When the Rb-Au compound Rb₄Au₅ [R3̄m, rhombohedral] is calculated with r²SCAN, the volumetric mass density is 7.50 g/cm³, the E_hull (compound itself excluded from the hull) is 23 meV atom⁻¹, the cohesive energy per atom is 2.55 eV/atom and the DOS at the Fermi level is 0.32 per eV per atom.
We ran r²SCAN on LuCuSe₂ (lutetium copper selenide) [P3m1, trigonal] and found that its magnetic moment is 0.00 μ_B/atom.
We ran PBEsol on zinc-blende mercury(II) sulfide and found that its compression modulus is 60 GPa. When HgS (cinnabar, P3121) is measured, the bulk modulus is 19.4 GPa (diamond-anvil powder XRD).
When RbMn₂P₂H [I4mm, tetragonal] is calculated with r²SCAN, the volumetric mass density is 3.70 g/cm³, the E_hull (compound itself excluded from the hull) is -64 meV atom⁻¹ and the cohesive energy per atom is 3.30 eV/atom.
We ran PBE on the Ta-Ir-Be compound TaIrBe [Pnma, orthorhombic] and found that its volumetric mass density is 15.66 g/cm³, its cohesive energy per atom is 6.97 eV/atom and its DOS at the Fermi level is 0.53 per eV per atom.
When A15 Nb3Os [Pm-3n] is calculated with r²SCAN, the mean atomic volume is 17.0 Å3/atom. Measurements on Nb3Os (Pm-3n) find a volume of 16.93 Å³/atom (diffraction).
We ran r²SCAN on MoTcRh2 [P4/mmm] and found that its mean atomic volume is 14.2 Å3/atom.
When Li₂Ag₂O₃ (lithium silver oxide) [I4̄m2, tetragonal] is calculated with r²SCAN, the volumetric mass density is 5.59 g/cm³ and the DOS at the Fermi level is 0.26 per eV per atom.
We ran r²SCAN on KCdSb (potassium cadmium antimonide) [P6₃/mmc, hexagonal] and found that its mean atomic volume is 34.6 Å3/atom.
When CsAgAu₂S₂ (cesium silver gold sulfide) [C2/m, monoclinic] is calculated with r²SCAN, the mean atomic volume is 30.3 Å3/atom.
We ran the Hubbard-I limit (on PBEsol, with multiplets scaled to measurement) on cubic Rb₂KHoF₆ and found that its valence state of the f-block ion (Hubbard-I limit) is 3 and its valence-band-to-f charge-transfer energy in the Hubbard-I approximation is 7.7 eV.
When K3Nb3O6(BO3)2 [P31m] is calculated with HSE06, the calculated Eg^dir is 3.97 eV.